First-principles data

When BaFCl (P4/nmm) at ambient pressure is measured, the volume is 23.56 Å³/atom (diffraction). DFT (PBEsol) predicts that matlockite-type BaFCl (P = 3 GPa) has a cell volume per atom of 22 Å³ per atom.

r²SCAN+rVV10 gives Ba2ZrTiS6 (I4/m) a formation energy per atom of -2.0 eV atom⁻¹.

PBEsol with the coupling to phonons predicts that C1 Ti1 Tl1 Zr1 (P-3m1) has a γ of 3.16 mJ/(mol K²).

r²SCAN+U gives Be1 Mn1 O4 Si1 (I-4) a maximum local magnetic moment of 4.19 μB, a μ_0M_s of 0.00 T and a ferromagnetic stabilization energy relative to the lowest competing magnetic order of -6 meV per magnetic atom.

DFT (PBE) predicts that N2 V3 (R-3) has a mass per unit volume of 6.02 g cm⁻³, a ΔE vs. competing phases of 106 meV atom⁻¹, a cohesive energy per atom of 6.29 eV atom⁻¹ and a Fermi-level density of states of 0.52 per eV per atom.

SCAN gives aluminum thiophosphate (I-4) a computed energy band gap of 2.8 eV.

PBEsol+D3 predicts that half-Heusler lithium zinc arsenide (P = 4 GPa) has a cell volume per atom of 16 Å³ per atom.

self-consistent phonons (a learned potential corrected by r²SCAN, on DFT's structure as the potential relaxed it when warm) predicts that Ca2 F2 O1 (P-3m1) (temperature: 300) has a static frequency of the softest supercell mode at 300 K from SCPH with an r2SCAN-corrected MLIP of 56 cm-1, a SCPH static frequency of the lowest cell-doubling phonon at 300 K with an r2SCAN-corrected MLIP of 103 cm-1, a static frequency of the lowest-lying zone-centre optic mode at 300 K by SCPH with an interatomic potential corrected to the r2SCAN level of 153 cm-1, a SCPH anharmonicity parameter σ at T = 300 K with an interatomic potential corrected to the r2SCAN level of 0.26, a SCPH volume V at T = 300 K with an interatomic potential corrected to the r2SCAN level of 13.86 Å³ per atom and a vibrational free energy at 300 K from SCPH with an r2SCAN-corrected potential of 20.1 meV atom⁻¹.

r²SCAN, from the Fermi surface predicts that Ga3 Zr5 (P63/mcm) has an average plasma frequency ω_p of 2.15 eV.

DFT (r2SCAN) gives LaGa2 (P6/mmm) an intrinsic resistivity at 300 K of 53 μΩ·cm.

HSE (33% exact exchange) defect energies in mass action predicts that 50% GaP-alloyed GaAs:Be (N_Be = 10^19.88 cm⁻³, T_growth = 1000 °C, anion share = 0.67) has a log10 p (cm^-3) of 19.85, a decimal logarithm of the compensation charge density in cm⁻³ of 18.36, a log₁₀(solubility/cm⁻³) of 19.59 and a supersaturation (μ − μ_sat) of 0.143 eV.

hybrid DFT (HSE06) predicts that Hf1 O6 Ta1 Y1 (C2/c) has a total magnetic moment per atom of 0.0 Bohr magnetons per atom.

r²SCAN+rVV10 gives I4 Li3 Na1 (P3m1) a maximum electromechanical coupling coefficient k_t² of 4.7 %, a d_33,max of 20.5 pC/N, a maximum longitudinal piezoelectric constant e_33 of 0.23 C m⁻², a maximum effective transverse piezoelectric coefficient e31,f of 0.25 C m⁻², a maximum longitudinal piezoelectric voltage coefficient of 392.0 mV m/N and a highest thin-film figure of merit for energy harvesting (e31,f²/ε) of 1.3 GPa.

an optimally tuned hybrid (PBE-based) gives Li1 P1 Sr1 (P63/mmc) a SR exact-exchange weight from optimal tuning of 26.6 % and a spread of the WF selected for tuning of 3.30 Å².

PBEsol+DMFT at 600 K predicts that bismuth cobaltite (Pnma) has a share of the density of states projected onto magnetic ions at the poorer gap edge in dynamical mean-field theory (0 if there is no gap or a wide band sets it) of 63 % and a mean persistent Co moment (DMFT) of 3.7 μB.

As measured, ScCuO2 (R-3m) has an optical gap of 3.88 eV (3-layer polytype, powder, UV-vis absorption spectra). DFT (PBE) gives delafossite ScCuO2 (R-3m) a computed minimum vertical band gap of 2.235 eV.

DFT (r2SCAN) gives Ge1 Hf1 Rh1 (Pnma) a mass per unit volume of 11.99 g cm⁻³, a ΔE vs. competing phases of -83 meV atom⁻¹, a cohesive energy per atom of 6.16 eV atom⁻¹ and a Fermi-level density of states of 0.64 per eV per atom.

DFT (PBEsol) gives HfFeSi (Pnma) a computed energy band gap of 0.0 eV.

DFT (PBE) predicts that Pd(100) exposed to Au at a flux of 0.003 ML/s at 290 K has an activation energy for terrace diffusion of 0.594 eV and a step-descent barrier of 0.502 eV.

hybrid DFT (HSE06) gives Nb2NF7 (C2/m) a computed energy band gap of 4.4 eV.

In experiments on ZnSe (cubic ZnS type, F-43m) at ambient pressure, the bulk modulus is 60 GPa (mean cation polyhedral modulus, equals crystal's by symmetry). PET-OMAD-S (machine-learned potential) predicts that zinc-blende ZnSe (F-43m) (at 1 GPa) has a bulk modulus B of 67 GPa.

DFT (r2SCAN) gives B4 Cr1 Y1 (Cmmm) a transport spin polarisation P_t (negative for minority spin) of 0.0 %, a smallest principal value of the plasma frequency tensor of 0.44 eV, a plasma frequency maximized over polarization directions of 0.74 eV, a resistivity–MFP product of 307.3 10⁻¹⁶ Ω m², a best-axis resistivity scaling figure of merit ρ_0 × λ of 223.7 10⁻¹⁶ Ω m² and a ρ_0λ along the worst transport axis of 487.3 10⁻¹⁶ Ω m².

HSE06@PBE gives Mg1 Te2 Zn1 (P-4m2) (+3% (001) biaxial strain) a computed minimum vertical band gap of 2.135 eV.

As measured, Bi2 O5 Te1 (smirnite, Aem2) has a density of 7.78 g/cm³ (specific gravity). r²SCAN+rVV10 gives Bi2 O5 Te1 (Cmc21) a mass per unit volume of 8.37 g cm⁻³, a ΔE vs. competing phases of 29 meV atom⁻¹ and a cohesive energy per atom of 4.03 eV atom⁻¹.

hybrid DFT (HSE06) predicts that Al2 O6 U1 (P-31m) has a computed minimum direct band gap of 3.25 eV.

DFT (r2SCAN) predicts that Ba2 O6 Pu1 Sc1 (Fm-3m) has a −ΔE_rxn for CO2 uptake of 1.95 eV per molecule and a first-step gravimetric CO2 capacity of 10.0 %.

r²SCAN+rVV10 predicts that Cr1 Li1 Se2 (P-3m1) has a mass per unit volume of 4.95 g cm⁻³, a ΔE vs. competing phases of -65 meV atom⁻¹ and a cohesive energy per atom of 3.81 eV atom⁻¹.

r²SCAN+rVV10 predicts that Rb2CuVS4 (C2) has a computed minimum direct band gap of 1.07 eV.

When LuPO4 (I41/amd) is measured, the volume is 11.45 Å³/atom (diffraction). DFT (r2SCAN) predicts that zircon-type lutetium orthophosphate has a cell volume per atom of 11 Å³ per atom.

DFT (r2SCAN) predicts that Os1 Ru1 Te4 (P21/c) has a cell volume per atom of 22 Å³ per atom.

PBE+D3 gives antimony selenoiodide (Pnma) a total magnetic moment per atom of 0.0 Bohr magnetons per atom.

DFT (PBEsol) gives Be1 K4 Sb2 (R-3m) (remark: doubtful) a hole effective mass (harmonic mean over directions) of 1.687 mₑ.